When Sn3O4 (P21/c) (+2% uniaxial strain along [001]) is calculated with r2SCAN+rVV10, the average volume per atom is 16.2 A^3/atom. We ran r²SCAN on Zr4InGeC2 (P-6m2) and found that its average volume per atom is 17.5 A^3/atom. We ran r²SCAN on Mg4PtGa3 (Pmm2) and found that its average volume per atom is 18.4 A^3/atom. We ran r2SCAN+rVV10 on BiScS3 (R3c) and found that its average volume per atom is 23.7 A^3/atom. In the lab, BaMo4O8(PO4)2 (I-42m) shows a volume of 13.55 Å³/atom (diffraction). We ran r2SCAN+U on BaMo4O8(PO4)2 (I-42m) and found that its average volume per atom is 13.7 A^3/atom. When V2Mn4GeSi (P4/mmm) is calculated with BEEF-vdW, the average volume per atom is 11.7 A^3/atom. We ran GGA-PBEsol on Y3Sc2GaN6 (P3m1) and found that its average volume per atom is 12.4 A^3/atom. When V4Nb4Mo (I4/mmm) is calculated with PET-OMat-S (machine-learned potential), the average volume per atom is 15.9 A^3/atom. As measured, BaTe (Fm-3m) has a volume of 42.62 Å³/atom (diffraction). When rock-salt BaTe (Fm-3m) is calculated with r²SCAN, the average volume per atom is 44.0 A^3/atom. When ZrAu2Al (P63/mmc) is calculated with PET-OMat-S (machine-learned potential), the average volume per atom is 18.8 A^3/atom. When AgTaCl6 (R-3) (+0.75% biaxial strain in the (0001) plane) is calculated with PET-OMAD-S+D3(BJ) (machine-learned potential), the average volume per atom is 22.8 A^3/atom. When PdFe2B (Cmcm) is calculated with PET-OMat-S (machine-learned potential), the average volume per atom is 10.9 A^3/atom. We ran HSEsol on La3TaO7 (C2221) and found that its average volume per atom is 14.8 A^3/atom. We ran r2SCAN+rVV10 on LiMg4Ru2H13 (P63/mmc) and found that its average volume per atom is 8.6 A^3/atom. When Co3Pd (I4/mmm) is calculated with MEAM (force field), the average volume per atom is 12.3 A^3/atom. We ran r²SCAN on cubic TiP2O7 (Pa-3) and found that its average volume per atom is 13.5 A^3/atom.